Computed values

PtTa in Pmma, uniaxial strain ε = -1% along [001] by EAM (force field) (remark: doubtful: it relaxed to a cell whose proportions differ from the given one's by over 8%) → mean atomic volume 16.6 Å3/atom
MgSi5 in P-6m2 by PBEsol+D3 → mean atomic volume 14.8 Å3/atom
C10H11NO3S in P-1 by r2SCAN+rVV10 → mean atomic volume 9.2 Å3/atom
Rb2InP2S7 in C2/m by r2SCAN+rVV10 → mean atomic volume 26.7 Å3/atom
Na2Pd3Si in R-3m by r2SCAN → mean atomic volume 16.8 Å3/atom
Hg2ZnS3 in Cmc21 by r2SCAN → mean atomic volume 23.6 Å3/atom
In2Se2.778O0.222 in P6_1, random alloy by r2SCAN+rVV10 → mean atomic volume 27.9 Å3/atom
(In0.375Gd0.625)2O3 in Ia-3, random alloy by r2SCAN → mean atomic volume 14.8 Å3/atom
Cu7Ni5 in P3m1, (0001)-plane biaxial strain: -2.4% by MEAM (force field) → mean atomic volume 11.0 Å3/atom
Cd5Hg3Se6Te2 in R3m, -0.75% uniaxial strain along [1-100] by Stillinger-Weber (force field) → mean atomic volume 29.2 Å3/atom
Th3P4-type trihafnium tetranitride by r2SCANh → mean atomic volume 10.7 Å3/atom; vs measured: volume = 10.75 Å³/atom (diffraction)
GaNiFeTi in F-43m by PBEsol (remark: not the ground state) → mean atomic volume 12.1 Å3/atom